Simulation summary

LiCo<sub>3</sub>S<sub>8</sub> in R-3, rhombohedral, double counting: fixed, kelvin: 600 | PBEsol+DMFT at 600 K with a fixed double counting | DMFT magnetic-ion character of the band-edge states (lesser of the two edge values, 0 if there is no gap or a broad band defines it): 0.0 % | electronic heat capacity coefficient by DMFT: 43 mJ/(mol K²)
HfMoH<sub>3</sub> in P4/nmm, tetragonal, element: H | PET-OMat, harmonic (on a structure that the potential relaxed and DFT didn't) | first phononic band gap edge ratio from a machine-learned interatomic potential (upper/lower, 1 when there is no gap): 4.62 | MLIP zero-point energy E<sub>ZPE</sub>: 144.4 meV/atom | vibrational entropy at 298 K by a learned potential: 74.5 J/(mol K) | MLIP harmonic C<sub>V</sub>(298 K): 56.0 J/(mol K) | hydrogen phonon band centre from a machine-learned interatomic potential: 1196 1/cm | one-dimensional root-mean-square displacement of hydrogen at 298 K (MLIP): 0.131 Å
AcPd<sub>5</sub>P<sub>3</sub> in Cmcm, orthorhombic | PBEsol, quasi-harmonic to first order, at constant pressure, with the electrons' part, if any | heat capacity at constant pressure at 300 K by PBEsol: 217.8 J/(mol K)
RuSe2 in Pa-3 | DFT-PBEsol | lowest Γ-point phonon frequency excluding acoustic modes (imaginary reported as negative): 134.9 1/cm | orientation-averaged linear thermal expansion coefficient α<sub>L</sub>(300 K): 6.935 10⁻⁶/K | mode-averaged Grüneisen parameter at room temperature: 1.533 | C<sub>P</sub>(T = 300 K): 69.12 J/(mol K) | absolute entropy at 298.15 K: 80.37 J/(mol K) [experimental value: linear thermal expansion coefficient = 8.87 10⁻⁶/K (powder, 298 K, X-ray diffraction), heat capacity = 17.265 cal/(mol K) (298 K), standard entropy = 80.07 J/(mol K) (298.15 K, adiabatic calorimetry from 5 K)]
LuAl2Si2 in P-3m1 | PBEsol, harmonic | ω<sub>upper</sub>/ω<sub>lower</sub> for the first phonon band gap (PBEsol, 1 if none): 1.27 | harmonic ZPVE at the GGA-PBEsol level: 43.9 meV/atom | vibrational contribution to the entropy at T = 298 K from DFT-PBEsol: 135.0 J/(mol K) | PBEsol harmonic phonon heat capacity C<sub>V</sub> at 298 K: 110.0 J/(mol K)
Ta<sub>2</sub>Ni<sub>2</sub>H<sub>3</sub> in Cm, monoclinic, element: H | a learned potential, harmonic, at constant volume, on a structure that the potential relaxed and DFT didn't | MLIP harmonic C<sub>V</sub>(298 K): 100.8 J/(mol K)
Ru<sub>2</sub>ZrIn in Fm-3m, cubic | PBEsol, harmonic | ω<sub>upper</sub>/ω<sub>lower</sub> for the first phonon band gap (PBEsol, 1 if none): 1 | harmonic ZPVE at the GGA-PBEsol level: 29.5 meV/atom | vibrational contribution to the entropy at T = 298 K from DFT-PBEsol: 133.6 J/(mol K)
KCdP in P4/nmm, tetragonal | DFT-PBEsol | lowest Γ-point phonon frequency excluding acoustic modes (imaginary reported as negative): 90.51 1/cm | orientation-averaged linear thermal expansion coefficient α<sub>L</sub>(300 K): 21.28 10⁻⁶/K | linear thermal expansion coefficient perpendicular to the c axis at room temperature: 21.27 10⁻⁶/K | linear expansion coefficient α<sub>∥c</sub> at room temperature: 21.30 10⁻⁶/K | mode-averaged Grüneisen parameter at room temperature: 1.323 | C<sub>P</sub>(T = 300 K): 73.38 J/(mol K)
AlB2-type MgB<sub>2</sub> | DFT-PBEsol | absolute entropy at 298.15 K: 34.68 J/(mol K) [experimental value: standard entropy = 8.6 cal/(mol K) (298 K)]
Be<sub>4</sub>TeSe<sub>3</sub> in P-43m, cubic | DFT-PBEsol | orientation-averaged linear thermal expansion coefficient α<sub>L</sub>(300 K): 7.179 10⁻⁶/K | mode-averaged Grüneisen parameter at room temperature: 0.867 | C<sub>P</sub>(T = 300 K): 160.80 J/(mol K) | absolute entropy at 298.15 K: 183.76 J/(mol K)
NaAlF<sub>4</sub> in Pnma, orthorhombic | a learned potential, harmonic, on a structure that the potential relaxed and DFT didn't | first phononic band gap edge ratio from a machine-learned interatomic potential (upper/lower, 1 when there is no gap): 1 | MLIP zero-point energy E<sub>ZPE</sub>: 61.3 meV/atom | vibrational entropy at 298 K by a learned potential: 130.2 J/(mol K)
Cs<sub>3</sub>NaPb<sub>8</sub>O<sub>18</sub> in R-3m, rhombohedral | a learned potential, quasi-harmonic to first order, at constant pressure, on a structure that the potential relaxed and DFT didn't | constant-pressure heat capacity at room temperature from a machine-learning potential: 630 J/(mol K)
GaAlSb<sub>2</sub> in R3m, rhombohedral | PET-OMAD-S (machine-learned potential) | lowest Γ-point phonon frequency excluding acoustic modes (imaginary reported as negative): 46.29 1/cm | orientation-averaged linear thermal expansion coefficient α<sub>L</sub>(300 K): 6.209 10⁻⁶/K | linear thermal expansion coefficient perpendicular to the c axis at room temperature: 7.228 10⁻⁶/K | linear expansion coefficient α<sub>∥c</sub> at room temperature: 4.170 10⁻⁶/K | mode-averaged Grüneisen parameter at room temperature: 0.669 | C<sub>P</sub>(T = 300 K): 93.56 J/(mol K)
Li2CuSi2 in I41/amd | PBEsol, harmonic | ω<sub>upper</sub>/ω<sub>lower</sub> for the first phonon band gap (PBEsol, 1 if none): 1.06 | harmonic ZPVE at the GGA-PBEsol level: 53.7 meV/atom | vibrational contribution to the entropy at T = 298 K from DFT-PBEsol: 106.5 J/(mol K)
LiScS<sub>2</sub> in R-3m, rhombohedral | PBEsol, quasi-harmonic to first order, at constant pressure | heat capacity at constant pressure at 300 K by PBEsol: 92.4 J/(mol K)
cubic ReO3 in Pm-3m | r²SCAN, harmonic | band-edge frequency ratio f<sub>upper</sub>/f<sub>lower</sub> of the first phononic bandgap calculated with r2SCAN (1 if no gap exists): 1.25 | r2SCAN ZPE: 77.7 meV/atom | r²SCAN-calculated S<sub>vib</sub> at 298 K: 65.6 J/(mol K) | harmonic heat capacity C<sub>V</sub> at 298 K (r2SCAN): 70.8 J/(mol K) [experimental value: standard entropy = 69.25 J/(mol K) (298 K), heat capacity = 74.4 J/(mol K) (298 K)]